DFT results

When ordered In0.5Ga0.5O (P3m1, No. 156) is calculated with rVV10, the theoretical electronic band gap is 0.00 eV.
When a (001) slab of La5PSe4 (I4/mmm, No. 139) (slab thickness = 15.0 Å) is calculated with r2SCAN meta-GGA, the theoretical electronic band gap is 0.00 eV.
When Li2AgAsSe2S2 (Fmm2, No. 42) is calculated with vdW-DF-C09, the theoretical electronic band gap is 0.78 eV.
In experiments on unstrained UIr3B2 (phase not stated), the band gap is 0 eV (a metal, no gap). When UIr3B2 (P6/mmm, No. 191) (+1.5% [0001] uniaxial strain, lateral dimensions fixed) is calculated with DFT (PBEsol), the theoretical electronic band gap is 0.00 eV.
In the lab, MgGeO3 (Pbca) shows an optical gap of 5.68 eV (polycrystal, 295 K, diffuse reflectance). We ran HSE06@PBE on MgGeO3 ilmenite and found that its theoretical electronic band gap is 5.72 eV.
When Ag2HgGeS4 (Pc, No. 7) is calculated with HSE06 hybrid DFT, the theoretical electronic band gap is 1.53 eV.
We ran r2SCAN meta-GGA on Sc2HfGe2 (P4/mbm) and found that its theoretical electronic band gap is 0.00 eV.
When Cu2CdSiS2Te2 (Fmm2) (at 2 GPa) is calculated with evGW0@r2SCAN, the theoretical electronic band gap is 1.14 eV.
We ran r2SCAN meta-GGA on LaCuMgFeO6 (Pc, No. 7) and found that its theoretical electronic band gap is 0.51 eV.
When K2CdSiTe4 (I-42m) (+1.2% shear strain between [110] and [001]) is calculated with HSE06 hybrid DFT, the theoretical electronic band gap is 1.83 eV.
We ran r2SCAN+SOC on a (110) slab of Ti3Te4 (C2/m, No. 12) (slab thickness = 10.7 Å) and found that its theoretical electronic band gap is 0.00 eV.
We ran HSE06 hybrid DFT on MgMn6(PO4)6 (P1, No. 1) and found that its theoretical electronic band gap is 1.91 eV.
We ran r2SCAN+rVV10 on Na2PdCl6 (R-3, No. 148) and found that its theoretical electronic band gap is 1.76 eV.
We ran HSE03 on La3Zn2Sn (P4/mmm) (on the lattice of La3Zn2Al) and found that its theoretical electronic band gap is 0.00 eV.
When Ba2ZnSe3 (Pnma, No. 62) is calculated with HSE06 hybrid DFT, the theoretical electronic band gap is 2.62 eV.
We ran sX-LDA on elpasolite Cs2NaInBr6 and found that its theoretical electronic band gap is 2.66 eV.
When La5Ta2O12 (C2/m) is calculated with HISS+SOC (remark: doubtful: a missing or small moment may come from starting with too little spin, or none), the theoretical electronic band gap is 0.00 eV.
We ran HSE06 hybrid DFT on Rb2KTbF6 (P21/c, No. 14) (remark: 4f levels left out) and found that its theoretical electronic band gap is 8.59 eV.
We ran an optimally tuned hybrid with spin-orbit coupling on CsMgAlF6 (Imma, No. 74) and found that its theoretical electronic band gap is 12.95 eV.
We ran HSE06 hybrid DFT on CaPuO2I (P21/m, No. 11) and found that its theoretical electronic band gap is 3.00 eV.
When SiF4 (C2/c, No. 15) is calculated with HSE06+D3(BJ), the theoretical electronic band gap is 10.33 eV.
When Li2PdS2 (Cmc21, No. 36) is calculated with DD-RSH-CAM, the theoretical electronic band gap is 1.87 eV.
Experimentally, Sr2SiS4 (P21/m) has a band gap of 4.35 eV (monoclinic P21/m, powder, diffuse reflectance). We ran G0W0 with spin-orbit coupling on Sr2SiS4 (P21/m, No. 11) and found that its theoretical electronic band gap is 4.88 eV.
When V(SO4)F3 (Pbcn, No. 60) is calculated with HSE06 hybrid DFT, the theoretical electronic band gap is 1.97 eV.
When C13H12FNO4 (P-1, No. 2) is calculated with HSE06 hybrid DFT, the theoretical electronic band gap is 3.59 eV.
When a random alloy of Ga1.5Rh0.5Se3 (Cc) is calculated with HSE06 hybrid DFT (remark: The cell didn't keep the structure that is given, since its atoms moved up to 1.0 Å from their sites, so its values are those of a distorted form), the theoretical electronic band gap is 0.57 eV.
When MgHfRhGa (F-43m, No. 216) is calculated with HSE06 hybrid DFT, the theoretical electronic band gap is 0.00 eV.
When Al4PAsSb2 (Cm, No. 8) (-3% [001] uniaxial strain) is calculated with GW (G0W0@r2SCAN), the theoretical electronic band gap is 1.55 eV.
In experiments on CuSbS2 (Pnma) at ambient pressure, the band gap is 1.5 eV. When chalcostibite CuSbS2 (3 GPa) is calculated with HSE06 hybrid DFT, the theoretical electronic band gap is 1.73 eV.
We ran DD-r2SCANH on NaYSSe (R3m, No. 160) and found that its theoretical electronic band gap is 3.35 eV.
We ran r2SCAN+D4 on RbK3Na4S4 (I4mm, No. 107) (shear strain of +5.4% between the [100] and [001] directions) and found that its theoretical electronic band gap is 3.06 eV.
When BaPbO3 (R-3, No. 148) is calculated with HISS+SOC, the theoretical electronic band gap is 3.68 eV.